Computed values

Q: What does DFT (r2SCAN) give for NaEuP2O7 (P2_1/c)?
A: The mean atoms-in-molecules (AIM) basin volume for Na is 8.3 Å^3, the mean atoms-in-molecules (AIM) basin volume for Eu is 15.2 Å^3, the mean atoms-in-molecules (AIM) basin volume for P is 2.8 Å^3 and the mean atoms-in-molecules (AIM) basin volume for O is 15.6 Å^3.

Q: What does r2SCAN+U give for ScHfV2O6 (P1)?
A: The shear modulus is 82.8 GPa, the modulus of elasticity in tension is 217 GPa, the Poisson ratio is 0.31, the crystal density is 6.20 g/cm^3, the bulk modulus B is 189 GPa and the universal elastic anisotropy index is 0.12.

Q: What does r2SCAN+rVV10 give for RbAgTe (P6_3/mmc)?
A: The shear modulus is 17 GPa and the modulus of elasticity in tension is 42 GPa.

Q: What does DFT (r2SCAN) give for Fe3Co5 (Cmmm)?
A: The L* (CIELAB colour) is 77, the CIE a* is 0.00, the color parameter b* is 2 and the chroma in the CIE L*a*b* colour space is 2.

Task: estimate the r2SCAN+U result for NaLiMoCl6 (P-31c).
Answer: net spin moment 0.2 μB per atom

Q: What does DFT (r2SCAN) give for Sc2Ni2Si (Immm) (-2.25% equibiaxial strain in (001))?
A: The cell length a is 3.821 Å, the b is 4.859 Å, the cell parameter along the c axis is 8.038 Å, the crystal density is 5.238 g/cm^3, the mean nearest-neighbor separation is 2.468 Å and the shortest center-to-vertex distance in the Ni coordination polyhedron is 2.287 Å.

Task: estimate the r2SCAN+U result for Li3MnAsO6 (C2).
Answer: number of electrons in occupied 2p states per O atom 5.0 and oxygen 2p band centre (filled states only, valence band top at zero) -2.27 eV

Q: What does DFT (r2SCAN) give for ZrPtSn (F-43m)?
A: The highest polar longitudinal optical phonon frequency is 206 cm⁻¹.

Task: estimate the DFT (r2SCAN) result for K2C2O4·H2O (C2/c).
Answer: ratio of bulk to shear moduli (K/G) 2.34, longitudinal sound velocity 4.36 km s⁻¹, speed of sound (transverse waves) 2.28 km s⁻¹, mean sound velocity v_m 2.55 km s⁻¹, T_D 325 K and κ_min 0.91 W m⁻¹ K⁻¹

Q: What does DFT (r2SCAN) give for Y4Ga2O9 (P2_1/c)?
A: The electron effective mass along b is 0.48 m0, the conduction-band effective mass along a is 0.50 m0 and the conduction-band effective mass normal to the (001) plane is 0.52 m0.

As measured, PtNi3 (Pm-3m) has a saturation moment per atom of 0.38 μB (Cu3Au type (L1_2), ordered, annealed, ordered; extrapolated to 0 K).
Q: What does WC give for Cu3Au-type PtNi3?
A: The net spin moment is 0.6 μB per atom.

Q: What does r2SCAN with HSE06 band edges give for N_Al in ordered Ga0.125Al0.875N (Cm) (Wyckoff site 4b, x = 0.25, y = 0.25, z = 0.5) (remark: further charges may be stable)?
A: The (2+/1+) defect level above the top of the valence band is 1.08 eV, the (2+/1+) defect level below the bottom of the conduction band is 4.15 eV, the (1+/0) defect level above the top of the valence band is 2.38 eV, the (1+/0) defect level below the bottom of the conduction band is 2.85 eV, the (0/1-) defect level above the top of the valence band is 2.77 eV and the (0/1-) defect level below the bottom of the conduction band is 2.46 eV.

Q: What does DFT (r2SCAN) give for CdBeS2 (I-42d)?
A: The ab-plane effective electron mass is 0.28 m0 and the electron effective mass along c is 0.34 m0.

Measurements on ZrNiSn (F-43m) find a smallest direct gap of 1.0 eV (half-Heusler, single crystal, optical reflectivity with Kramers-Kronig analysis) and a band gap of 0.5 eV (half-Heusler, single crystal, angle-resolved photoemission spectroscopy).
Task: estimate the hybrid DFT (HSE06) result for half-Heusler ZrNiSn.
Answer: calculated smallest direct gap 1.23 eV and calculated SOC-corrected band gap 0.58 eV

Q: What does r2SCAN+U give for Fr2NpO2Br4 (P2_1/c)?
A: The number of electrons in occupied 4p states per Br atom is 5.4 and the bromine 4p band centre (filled states only, valence band top at zero) is -0.80 eV.

Task: estimate the r2SCAN+rVV10 result for Ca2Au2Sb (Immm).
Answer: N(E_F) with SOC 0.38 per eV per atom

Q: What does DFT (r2SCAN) give for beta-Ga2O3 (C2/m)?
A: The phonon thermal conductivity κ_ph in the direction where it is highest, from the Boltzmann equation with r2SCAN at 300 K is 22.23 W m⁻¹ K⁻¹.

Task: estimate the DFT (LDA) result for Cs3RbSe2 (I-42d).
Answer: conduction-band effective mass 0.38 m0

Q: What does r2SCAN+rVV10 give for neutral V_Ag in chalcopyrite AgGaTe2 (in the silver-rich limit)?
A: The ΔE_f without atomic relaxation is 0.72 eV.

Task: estimate the DFT (PBEsol) result for SrZn2Bi2 (P-3m1).
Answer: lowest q = 0 optical phonon frequency ν_opt (minus sign if imaginary) 26.88 cm⁻¹

Task: estimate the DFT (r2SCAN) result for CuTaF6 (R-3).
Answer: electron polaron coupling constant α 6.03 and mean energy of the longitudinal polar phonons 37 meV

Task: estimate the r2SCAN with HSE06 band edges result for Si_Al in CuAl3As2Se2 (P-4m2) (1d site at (0, 0, 0.5), at the chemical potential limit giving the lowest defect formation energy).
Answer: E_form at the VBM (q = +1) -0.34 eV and E_form at the VBM (q = -1) 3.22 eV

Q: What does DFT (r2SCAN) give for Cd3SiO5 (P4/nmm)?
A: The V/N is 13 Å³ per atom.

Task: estimate the DFT (r2SCAN) result for La2PdZn4Ge3 (P-4m2).
Answer: number of electrons in occupied 5d states per La atom 2.4, lanthanum 5d band centre (filled states only, Fermi level at zero) -2.69 eV, number of electrons in occupied 4f states per La atom 0.2, lanthanum 4f band centre (filled states only, Fermi level at zero) -1.89 eV, number of electrons in occupied 4d states per Pd atom 9.4 and palladium 4d band centre (filled states only, Fermi level at zero) -3.00 eV